Calculated properties

BaCo₆As₄ (space group I4/mmm), Ga_As center (4-fold site), 1 in every 16 substituted
functional: r2SCAN+SOC
N(E) within ~0.4 eV of EF: 0.652 states/eV per atom

Hf₃O₃N₂ (space group Cmc2₁)
functional: r2SCAN
static dielectric constant: 16.3

Ca₃Ag₂Al₉ (space group Immm)
functional: r2SCAN
average Bader charge of Ca: 1.32 e
average Bader charge of Ag: -1.22 e
average Bader charge of Al: -0.17 e

LaIrPtIn₅ (space group Imm2)
functional: r2SCAN
elastic tensor component C44: 37.1 GPa
elastic tensor component C55: 34.7 GPa
elastic tensor component C66: 44.7 GPa

ordered Sn₀.₂₅Si₀.₂₅Ge₀.₅ (space group P4̄m2), P = 1 GPa
functional: r2SCAN
theoretical electronic band gap: 0.32 eV

Ti₆Co₇Ga₁₆ (space group I4/mmm)
functional: r2SCAN
enthalpy of formation: -0.34 eV/atom

2H-AgFeO2 (space group P63/mmc)
functional: r2SCAN+U
electron eff. mass (ab plane): 2.2 m₀
me* along c: 0.58 m₀

Hf4GaC2Sb (space group P-6m2)
functional: r2SCAN
main component Vzz of the EFG tensor at Sb: -19.4 ×10²¹ V/m²
η of the EFG at Sb: 0.00
magnitude of e²qQ/h at the Sb site: 255 MHz
Sb NQR frequency ν_NQR (highest line): 76.4 MHz

amorphous Hf44Si35Al21 oxide
functional: r2SCAN+rVV10
remark: a learned potential made the glass
ρ: 5.61 g/cc

Sc₂Zr₂BiSb (space group I4mm)
functional: r2SCAN
shear modulus G: 38.2 GPa
modulus of elasticity in tension: 99.2 GPa
Poisson's ratio (μ): 0.30
mass density: 7.05 g/cc
bulk modulus −V(∂P/∂V): 81.8 GPa
universal elastic anisotropy (AU): 0.59

Li2CsCl3 (space group Immm)
functional: HSE06+BSE
lowest direct exciton binding energy: 0.933 eV
energy of the lowest optically active exciton: 5.723 eV
BSE refractive index at 589 nm: 1.742

HgSnS (space group P3m1)
functional: PBEsol
enthalpy of formation: -0.23 eV/atom

indium(III) oxide (space group Ia3̄), interstitial vanadium diffusion, bixbyite, +5 charge state
functional: r2SCAN
3D migration barrier: 1.62 eV

Y2ScAl2 (space group P4/mbm)
functional: r2SCAN
enthalpy of formation: -0.38 eV/atom

VRh₂Pt (space group Ama2)
functional: r2SCAN
N(E) within ~0.2 eV of EF: 0.739 states/eV per atom

YPb₂BiO₆ (space group C2/m), at the lattice parameters of YPb₂SbO₆
functional: r2SCAN
average nearest-neighbor distance ⟨dNN⟩: 2.176 Å
average distance from the Bi site to its 6 nearest neighbors: 2.072 Å

Pb₈O₃(B₂O₅)(BO₃)₂ (space group Aea2)
functional: r2SCAN
energy above hull (E_hull): 0.0 meV/atom
energy of cohesion: 5.16 eV/atom
mass density: 7.52 g/cc
formation energy with SOC: -1.725 eV/atom

Ba₄As₃ (space group I4̄3d)
functional: r2SCAN+rVV10
average volume per atom: 34.8 Å^3/atom

BaSrAg₂P₂ (space group P3̄m1), Te_P center, 1 in every 8 substituted
functional: PBEsol
ΔE_sub: 0.01 eV

AgPd₃Se₆ (space group P2₁/m)
functional: r2SCAN
main component Vzz of the EFG tensor at Ag: -6.44 ×10²¹ V/m²
η of the EFG at Ag: 0.27

Hg4Zn4SeSTe6 (space group P1)
functional: r2SCAN
theoretical electronic band gap: 0.21 eV

calcium tetrafluoroborate (space group I4̄m2)
functional: a hybrid's calculation of manganese's light (HSE06 ΔSCF on r2SCAN+U's structure, scaled to measurement)
Mn²⁺ emission energy: 2.71 eV

Ag2Al2TeS3 (space group C2), F on Te's site
functional: HSE06
transition level ε(1+/1-) measured from the VBM: 1.97 eV
transition level ε(1+/1-) measured down from the CBM: 0.63 eV

Sc₅GaSb₂ (space group I4/mcm)
functional: r2SCAN
average volume per atom: 22.0 Å^3/atom